First-principles data

Q: What does HSE give for C9H12N2O3S in P-1, No. 2?
A: The calculated least direct gap is 3.83 eV and the calculated band gap with spin-orbit coupling is 3.81 eV.

Q: What does HSE06+D3 give for BHSe in Pnnm, No. 58?
A: The calculated least direct gap is 4.10 eV and the density is 3.91 g/cm³.

Task: estimate the HSE result for Cs3RbCu2F9 in P-3m1.
Answer: calculated least direct gap 0.90 eV

Task: estimate the HSE result for HfSrNaSbO6 in F-43m, No. 216.
Answer: calculated least direct gap 5.46 eV, calculated band gap with spin-orbit coupling 5.46 eV and calculated least direct gap with spin-orbit coupling 5.46 eV

Task: estimate the HSE result for Tl4TeCl2 in I-42d, No. 122.
Answer: calculated least direct gap 1.72 eV, calculated band gap with spin-orbit coupling 1.17 eV and calculated least direct gap with spin-orbit coupling 1.43 eV

Experiment gives KIO4 (I41/a) a density of 3.618 g/cm³ (tetragonal, 288 K).
Q: What does HSE give for potassium periodate in I41/a, No. 88?
A: The calculated least direct gap is 4.61 eV, the density is 3.55 g/cm³ and the energy above competing phases is 95 meV/atom.

Experimentally, GaN (wurtzite, P63mc) has a band gap of 3.5 eV.
Task: estimate the r²SCAN result for 4H-gallium(III) nitride.
Answer: calculated least direct gap 2.21 eV

Q: What does r²SCAN+rVV10 give for K2NaOCl in Amm2?
A: The calculated least direct gap is 1.77 eV.

Task: estimate the HSE result for CrPbTeO6 in C2, No. 5.
Answer: calculated least direct gap 1.85 eV and calculated band gap with spin-orbit coupling 1.79 eV

Q: What does HSE give for Sc2Ba3S6 in I4/mmm, No. 139?
A: The calculated least direct gap is 1.94 eV and the calculated band gap with spin-orbit coupling is 1.94 eV.

Task: estimate the HSE result for FeMn7O10Cl3 in Fm-3m, No. 225.
Answer: calculated least direct gap 2.93 eV

Task: estimate the HSE result for GaCuI2Br2 in C2, No. 5.
Answer: calculated least direct gap 3.12 eV, calculated band gap with spin-orbit coupling 2.97 eV and calculated least direct gap with spin-orbit coupling 2.97 eV